First-principles data

Within r2SCAN+rVV10, Mg₃ZnIn₈S₁₆ [Pm] is found to have a hydrogenic donor binding energy of 15.5 meV, a donor Bohr radius of 36.9 Å and a static dielectric constant for point-charge screening of 12.6.
TiN(001) in contact with ZrO₂(101) (tetragonal zirconia type) was studied in r2SCAN+rVV10 with HSE06 band edges, where its electron Schottky barrier equals 1.22 eV. In experiments on TiN on ZrO2, the Schottky barrier for electrons is 2 eV (film, in ZrO2/SrO/ZrO2 capacitor stack, approximate, internal photoemission).
Within r2SCAN, Sc₂Rh₄GaAl [P4/mmm] is found to have a compression modulus of 180 GPa.
Within r2SCAN, Hf₀.₅₉Al₀.₃₅Y₀.₀₆O₁.₇₉₅ glass (remark: a learned potential made the glass) is found to have an εs of 14.357.
SrGa₂Ge₂ [Pnma] was studied in r2SCAN, where its formation energy equals -0.41 eV per atom.
Mg2La2Cu2Si3Ge [C2] was studied in PET-MAD-S 1.6 (machine-learned potential), where its formation energy equals -0.56 eV per atom.
Ni₃Ta on an a-SiO₂ substrate was studied in r2SCAN with HSE06 band edges (remark: a learned potential made the glass; doubtful), where its hole Schottky barrier equals 4.91 eV.
Within r2SCAN, MgZn₃O₄ [Cm] is found to have a maximum longitudinal piezoelectric stress coefficient of 1.36 C/m², a highest longitudinal piezoelectric charge constant d of 13.4 pC/N, a maximum piezoelectric strain constant in shear of 17.8 pC/N, a magnitude of the hydrostatic piezoelectric strain constant of 0.8 pC/N, a maximum longitudinal piezoelectric voltage coefficient of 131 mV m/N and a maximum piezoelectric coupling k² for the thickness mode of 10.7 %.
Within r2SCAN, K₄Cu₃O₆ [C2/m] is found to have a shortest Cu–O distance of 1.84 Å and a shortest K–O distance of 2.65 Å.
Within r2SCAN, Na2ScTiS4 [P2/m] is found to have a formation energy of -1.79 eV per atom.
Ni9CuGe2 [P4/mmm] was studied in r2SCAN, where its bulk resistivity times mean free path along the axis where the product is largest equals 15.9 ×10⁻¹⁶ Ω m² and its spin polarization P of the electric current equals 10 %.
CsK₂ScP₂O₈ [P3̄m1] was studied in SevenNet-l3i5 (machine-learned potential), where its volume per atom equals 15.3 Å^3/atom. In the lab, it shows a volume of 14.72 Å³/atom (293 K, diffraction).